Ni4HfP2 (#136), isolated In impurity
functional: DFT (r2SCAN)
remark: it replaces Hf; with a chemical potential of -2.46 eV for the replaced atom
solution enthalpy referenced to the pure solute element: 1.41 eV

alpha-GaPO4 (#152), substitutional magnesium impurity at the gallium site
functional: DD-RSH-CAM
remark: further charges may be stable
(0/-1) charge transition level above the VBM: 3.11 eV
(0/-1) charge transition level below the CBM: 6.42 eV

Zn2Sr3P4 (#12), T/K = 600
functional: DFT (r2SCAN)
cubic anharmonic force as a percentage of the harmonic force at classical thermal displacements: 29
Γ_4ph as a percentage of Γ_total for heat-carrying phonons: 10
off-diagonal contribution to lattice thermal conductivity in percent: 11

TaCoAl (P-62m)
functional: DFT (r2SCAN)
wavelength of the reflectance dip: 560 nm
reflectance R(λ_dip): 53 %

GaTi4N3 (P63/mmc)
functional: DFT (r2SCAN)
ε2 at 3 eV excluding the intraband (Drude) term: 9.6
ε2 at 5 eV excluding the intraband (Drude) term: 9.5

PuTl2GeTe4 (#10)
functional: r2SCAN+rVV10
NN Ge–Te separation: 3.00 Å
NN Pu–Te separation: 3.03 Å
NN Tl–Te separation: 3.38 Å

4H-ZnSe (P63mc)
functional: DFT (r2SCAN)
remark: without LO-TO splitting
maximum zone-center phonon frequency (no LO-TO splitting): 237 cm-1
measured: ZnSe (zincblende, F-43m): highest zone-centre phonon = 207 cm⁻¹ (Raman scattering)

Pd3SrO6 (#65), T/K = 300
functional: DFT (r2SCAN)
Λ_median of heat-carrying phonons: 160 nm
median phonon group velocity (heat-carrying modes): 3.1 km s⁻¹
κ-weighted median phonon relaxation time: 41 ps

VCuAgO4 (#62)
functional: DFT (r2SCAN)
conduction-band effective mass: 29.00 mₑ

SnPd5Si (#123)
functional: DFT (r2SCAN)
phonon energy at 50% accumulation of the 77 K electrical resistivity: 10 meV

Im-3m Mo(110) on top of Fddd TiSi2(010), lattice match 2
functional: r2SCAN+rVV10
interfacial work of separation: 4.19 J/m²
shortest nearest-neighbour distance across the interface: 2.44 Å
CPD: 0.172 eV

Zr5TaAu2 (P-4m2)
functional: PET-OMat-S (machine-learned potential)
G_Hill: 57.21 GPa
polycrystalline Young's modulus (Hill): 148.7 GPa
C11: 239.1 GPa
C12: 62.84 GPa
C13: 63.39 GPa
C33: 254.6 GPa

Ca2SrSe3 (#164), calcium self-interstitial
functional: r2SCAN+rVV10 with HSE06 band edges
(+2/+1) charge transition level above the VBM: 2.78 eV
(+2/+1) charge transition level below the CBM: 0.19 eV
(+1/0) charge transition level above the VBM: 2.92 eV
(+1/0) charge transition level below the CBM: 0.05 eV

Pd3IrY2Ge4 (#115)
functional: DFT (r2SCAN)
cell volume per atom: 18.0 A^3/atom

Cd4Al3GaAs4O4 (P1)
functional: r2SCAN+D3(BJ)-ATM
remark: doubtful
direction-averaged optical dielectric constant: 7.941
directionally averaged long-wavelength refractive index: 2.818

Zn4B6O12Te (#217), T/K = 600
functional: DFT (r2SCAN)
κL (isotopically pure): 7.1 W/(m·K)
volumetric heat capacity at constant volume: 3.43 MJ/(m³ K)
Cv-weighted anharmonic phonon linewidth as % of frequency: 2.4
cubic anharmonic force as a percentage of the harmonic force at classical thermal displacements: 17